NbCrFe (Imma) was studied in r²SCAN, where its resistivity–mean free path product along the worst axis equals 23.1 ×10⁻¹⁶ Ω m².

Within optPBE-vdW, ScAu2Si2 (I4/mmm) is found to have a formation enthalpy of -0.32 eV per atom.

Within AK13, Zn2SnGeN4 (I-4) is found to have a CBM effective mass of 0.16 m_e.

Experimentally, Fe2NiGa (inverse Heusler, Hg2CuTi type, F-43m) has a saturation moment per atom of 1.222 μB (SQUID magnetometry). Fe2NiGa (P4/mmm) was studied in r²SCAN, where its net magnetic moment μ equals 1.39 μB per atom.

Within r²SCAN, La2Ni3Si2 (P21/c) is found to have a La 5d PDOS at EF (states/eV/La atom) of 0.74, a La 4f PDOS at EF (states/eV/La atom) of 0.070, a Ni 3d PDOS at EF (states/eV/Ni atom) of 0.40 and a Si 3p PDOS at EF (states/eV/Si atom) of 0.28.

NbVW6 (P4/mmm) was studied in r²SCAN, where its R(450 nm) equals 53 %, its R(550 nm) equals 54 %, its R(633 nm) equals 58 % and its R(650 nm) equals 59 %.

NaHoS2 (R-3m) was studied in r²SCAN, where its main component Vzz of the EFG tensor at Na equals -0.159 ×10²¹ V/m², its Na quadrupolar asymmetry parameter ηQ equals 0.00, its absolute value of the nuclear quadrupole coupling constant of sodium equals 0.401 MHz, its highest nuclear quadrupole resonance frequency of sodium equals 0.200 MHz, its main component Vzz of the EFG tensor at S equals -0.04 ×10²¹ V/m² and its S quadrupolar asymmetry parameter ηQ equals 0.00.

Within GGA-PBEsol, MgSnF6 (C2/m) is found to have a lowest ω_opt(Γ) (< 0 if imaginary) of -32.47 cm^-1, an average ε∞ of 2.040 and an orientationally averaged refractive index in the long-wavelength limit of 1.428.

Within r²SCAN+rVV10 shifted to the HSE06 gap, Cd2O(OH)2 (P-3m1) is found to have a RI (long-wavelength limit) of 1.92, a high-frequency relative permittivity of 3.70, a n(589 nm) of 2.01, an optical anisotropy Δn in the long-wavelength limit of 0.114, a double refraction for 589 nm light of 0.188 and a threshold energy for direct absorption of 1 per micrometer of 2.39 eV.

Within DD-RSH-CAM, AuAlS2 (Pccm) is found to have a calculated energy band gap of 3.08 eV.

Within HSE06 + SOC, LaAsP4 (P21/m) is found to have an intrinsic S(600 K) along the σ_max axis of -124 μV K⁻¹, an intrinsic S(900 K) along the σ_max axis of -109 μV K⁻¹, an intrinsic Seebeck coefficient along the second most conductive axis at room temperature of -695 μV K⁻¹, an intrinsic Seebeck coefficient along the second most conductive axis at 600 K of -339 μV K⁻¹ and an intrinsic Seebeck coefficient along the second most conductive axis at 900 K of -238 μV K⁻¹.

Within GGA-PBEsol, B4N2AsP (Pm) (at p = 4.5 GPa) (remark: without LO-TO splitting) is found to have a highest Γ-point phonon frequency of 1033 cm^-1.

Ca2Au4Zn3Sn (P-4m2) was studied in r²SCAN, where its Ca 3d PDOS at EF (states/eV/Ca atom) equals 0.50, its Au 5d PDOS at EF (states/eV/Au atom) equals 0.067, its Zn 3d PDOS at EF (states/eV/Zn atom) equals 0.007, its Sn 5s PDOS at EF (states/eV/Sn atom) equals 0.035 and its Sn 5p PDOS at EF (states/eV/Sn atom) equals 0.54.

ZrTaNbN (P4mm) (1 + 1 superlattice) was studied in PET-OMat-S (machine-learned potential), where its cell volume per atom equals 15.5 Å³/atom.

Within r²SCAN, TbWC2 (Pnma) is found to have a C44 of 123 GPa, a C55 of 139 GPa and a C66 of 130 GPa.

Within r²SCAN+rVV10, RbTlGa2Br8 (R-3) is found to have a minimum Ga–Br interatomic distance of 2.33 Å, a minimum Tl–Br interatomic distance of 3.33 Å and a minimum Rb–Br interatomic distance of 3.62 Å.

Within r²SCAN with HSE06 band edges, an O vacancy defect in La2SiO5 (C2/c) (8f lattice site located at 0.02, 0.09, 0.89) (remark: further charges may be stable) is found to have a zero-phonon energy for hole capture at a centre of charge +1 of 3.84 eV, a relaxation energy E_rel (hole capture, initial charge +1) of 1.11 eV, a ⟨ħω⟩ (h⁺ capture, initial q = +1) of 46 meV, a classical activation barrier to radiationless hole capture at a centre of charge +1 of 1.66 eV, a vertical emission energy for radiative hole capture by the +1 state of 2.72 eV and a PL band width W(300 K) for hole capture by the +1 state of 0.63 eV.

Within r²SCAN+rVV10, LiMgPtGa (P63mc) is found to have a net magnetic moment μ of 0.00 μB per atom.

Rh2In2Sn (P-3m1) was studied in r²SCAN+SOC, where its formation enthalpy equals -0.48 eV per atom.

Within r²SCAN, CaRuGe2 (P21/m) is found to have a resistivity–mean free path product along the worst axis of 29.7 ×10⁻¹⁶ Ω m².

Within HSE, SmInS2 (R-3m) is found to have a density of 5.06 g/cc and a signed distance to the hull of all other phases (positive above) of 77 meV atom⁻¹.

hcp Ir (P63/mmc) (+3.6% biaxial strain in the (11-20) plane) was studied in LDA, where its DOS within ~0.2 eV of EF equals 1.284 states/eV per atom and its average band velocity magnitude at EF equals 5.049 10⁵ m/s.

a (001)-oriented Cu2In2Te3S surface (C2) (outermost layer half a layer of Te, subsurface Cu) was studied in r²SCAN+rVV10, where its azimuthally averaged tensile surface stress equals 0.1 N/m.

Nb2PdSe4 (C2/m) was studied in GGA-PBEsol, where its formation enthalpy equals -0.76 eV per atom.

Within r²SCAN, Sc2GaSb (Cmcm) is found to have a Fermi-level density of states g(EF) in the presence of SOC of 0.39 per eV per atom.

Within r²SCAN + SOC, mobile electrons in Sr2HfSnO6 (P21/c) is found to have a (S²σ/τ)_max at room temperature subject to abs(S) ≥ 100 μV/K of 3.3 ×10¹⁰ W/(m K² s).

Sc4Pd2AuGa (R-3m) was studied in r²SCAN, where its unscreened plasma frequency equals 4.69 eV, its root-mean-square Fermi velocity equals 4.97 ×10⁵ m/s, its interconnect figure of merit ρλ equals 11.6 ×10⁻¹⁶ Ω m², its smallest intraband plasma frequency equals 4.30 eV, its maximum Drude plasma frequency equals 4.87 eV and its ρ × λ (best axis) equals 11.0 ×10⁻¹⁶ Ω m².

Within r²SCAN, La5InSn2 (I4/mcm) is found to have a local magnetic moment on In of -0.04 Bohr magnetons and a local magnetic moment on Sn of -0.04 Bohr magnetons.

O on Te's site in BaTe2 (I4/mcm) was studied in r²SCAN+rVV10 with HSE06 band edges, where its zero-phonon energy for hole capture at a centre of charge -2 equals 0.66 eV and its relaxation energy E_rel (hole capture, initial charge -2) equals 0.57 eV.

ZrVGe (P4/nmm) was studied in r²SCAN, where its CIE L* equals 78, its a* coordinate in CIELAB color space equals 1, its b* equals 1 and its CIELAB chroma equals 1.

Y2S2BrCl (Pmm2) was studied in r²SCAN+rVV10, where its cell volume per atom equals 27.7 Å³/atom.

Within r²SCAN+U, SrCeEuNbO6 (P-1) (remark: Three compounds that might be among its lowest competing phases, Ce13Eu3O24 (structure by analogy, space group C2, with 40 atoms in its primitive cell), Ce15EuO24 (structure by analogy, space group C2, with 40 atoms in its primitive cell) and Ce7EuO12 (structure by analogy, space group I2_12_12_1, with 40 atoms in its primitive cell), went uncalculated, so the energy above the hull may be too low) is found to have an E_above_hull of 14 meV atom⁻¹.